At the DFT-r2SCAN level, the Pa-Zn-Al compound Pa2ZnAl3 [#194] shows a magnetization of 0.12 T and a spin polarization at the Fermi level of 27 %.
At the GW (G₀W₀@r2SCAN) level, HgCdAgBSe4 [#82] (+3% uniaxial strain along [100]) shows a theoretical VBM–CBM gap of 0.7 eV.
At the DFT-HSE06 level, MgZnSe2 [I-42d] shows a theoretical VBM–CBM gap of 3.1 eV.
According to DFT-r2SCAN, strontium yttrium platinum arsenide (SrYPt2As2) [#194] has a room-temperature resistivity of 32 micro-ohm cm.
According to r2SCAN+rVV10, the Pr-Bi compound Pr5Bi3 [#193] has an average partial charge on praseodymium by Bader partitioning of 1.02 e and an average partial charge on bismuth by Bader partitioning of -1.70 e.
At the DFT-r2SCAN level, γ-barium pentafluoroaluminate shows an elastic stiffness C11 of 122 GPa, an elastic stiffness C12 of 48.5 GPa, an elastic stiffness C13 of 49.9 GPa, an elastic stiffness C22 of 63.8 GPa, an elastic stiffness C23 of 41.3 GPa and an elastic stiffness C33 of 111 GPa.
According to DFT-r2SCAN, the Li-Zn compound Li3Zn [#221] has a theoretical VBM–CBM gap of 0.0 eV.
At the r2SCAN+rVV10 level, manganese vanadium telluride (MnVTe3) [#11] shows a V/N of 25 Å3/atom.
At the r2SCAN+U+rVV10 level, MoOCl3 [P21/c] shows an average molybdenum spin moment with its induced spin polarisation included of 1 μ_B.
According to DFT-r2SCAN, Mo6YSe4S4 [#1] has a partial DOS of Y 4d states at EF per eV and Y atom of 0.16, a partial DOS of Mo 4d states at EF per eV and Mo atom of 0.84, a partial DOS of Se 4p states at EF per eV and Se atom of 0.25 and a partial DOS of S 3p states at EF per eV and S atom of 0.24.
At the DFT-r2SCAN level, cerium cadmium vanadium oxide (CeCdV2O8) [#119] shows a formation energy of -2.7 eV/atom.
At the r2SCAN+rVV10 level, Rb2Tl2Te3 [C2/m] shows an average partial charge on rubidium by Bader partitioning of 0.80 e, an average partial charge on thallium by Bader partitioning of 0.37 e and an average partial charge on tellurium by Bader partitioning of -0.78 e.
At the DFT-r2SCAN level, the Ti-Cu-Ga compound Ti6CuGa [#123] shows a formation energy of -0.1 eV/atom.
At the DFT-r2SCAN level, La2Zn17 [R-3m] shows an average partial charge on lanthanum by Bader partitioning of 1.39 e and an average partial charge on zinc by Bader partitioning of -0.16 e.
At the DFT-r2SCAN level, Ba5Sr4Mg2 [Pbam] shows an average partial charge on barium by Bader partitioning of 0.63 e, an average partial charge on strontium by Bader partitioning of -0.04 e and an average partial charge on magnesium by Bader partitioning of -1.50 e.
At the DFT-HSE06 level, the (101) surface of strontium nickel silicide (SrNi2Si2) [#139] (7.5 Å film) shows a density of states N(E) averaged over approximately EF ± 0.2 eV of 0.350 states/eV per atom.
At the r2SCAN+U level, Sr2CuRuO6 [I4/m] shows a Cu atomic magnetic moment μ(Cu) of -0.67 μ_B and a Ru atomic magnetic moment μ(Ru) of 1.04 μ_B.
At the r2SCAN+rVV10 with HSE06 band edges level, Te on As's site in RbGe3As3 [Pnma] (site 4c at 0.12 0.25 0.42) (remark: further charges may be stable) shows a ZPL for capture of a valence-band hole (initial charge state -1) of 0.79 eV, a lattice relaxation energy for hole capture by the -1 charge state of 0.41 eV, an average phonon energy for hole capture in charge state -1 of 11 meV, a lower bound on the Huang–Rhys factor S for hole capture in charge state -1 of 37.5, a classical barrier for nonradiative hole capture in charge state -1 of 0.09 eV and a luminescence band maximum for radiative capture of a hole by the defect with charge -1 of 0.38 eV.
At the DFT-r2SCAN level, the Ta-Be compound TaBe [#63] shows a position of the reflectivity dip of 510 nm and a reflectivity at the dip wavelength of 35 %.
At the DFT-r2SCAN level, Be2SiSe4 [#82] shows a V/N of 20 Å3/atom.
According to r2SCAN+rVV10, the (120) surface of PtTe [P42/m] has a surface formation energy of 1.0 J/m2.
According to DFT-HSE06, the As(Si)-C(O) complex in quartz (silica) [#154] (remark: As_Si–C_O(-3) has rearranged away from the named sites; the host may rearrange around As_Si–C_O(-3); As_Si–C_O(-3) may not be converged; As_Si–C_O can rearrange into a lower defect) has an Eb (Fermi level at the conduction band minimum, energy released on pairing) of -0.70 eV.
Measurements on LaTaO4 (P21/c) find a highest zone-centre phonon of 832 cm⁻¹ (polycrystal, 97.5% dense, infrared reflectivity fit). According to DFT-r2SCAN, lanthanum tantalate (LaTaO4) [#13] (remark: without LO-TO splitting) has a top zone-centre optical mode of 793 cm-1.
According to DFT-r2SCAN, Ba2YPaO6 [Fm-3m] has a density of 6.73 g/cm^3, an energy relative to competing phases of 33 meV per atom and an atomisation energy per atom of 6.77 eV/atom.